Computed values

Q: What does PBE give for face-centered cubic platinum?
A: The B0 is 252 GPa.
When it is measured, the bulk modulus is 277 GPa (equation of state from compression to 100 GPa).

Q: What does PBE+D3(BJ) give for brucite MgH2O2 (under 6 GPa)?
A: The B0 is 91 GPa.
Measurements on MgH2O2 (brucite, P-3m1) at ambient pressure find a bulk modulus of 41.5 GPa (298 K).

Task: estimate the PBE result for Y2Os3Ir (space group P63/mmc).
Answer: B0 207 GPa

Task: estimate the r²SCAN+rVV10 result for BaAg2Ge2 (space group No. 139).
Answer: B0 68 GPa

Q: What does r2SCAN give for TiVRh6 (space group No. 225)?
A: The B0 is 267 GPa.

Q: What does PBEsol give for Ta2AlB6 (space group No. 166)?
A: The B0 is 270 GPa.

Task: estimate the r2SCAN result for Ni2VGa (space group Fm-3m).
Answer: B0 206 GPa

Q: What does r2SCAN give for TiCuBe (space group Imma)?
A: The B0 is 140 GPa.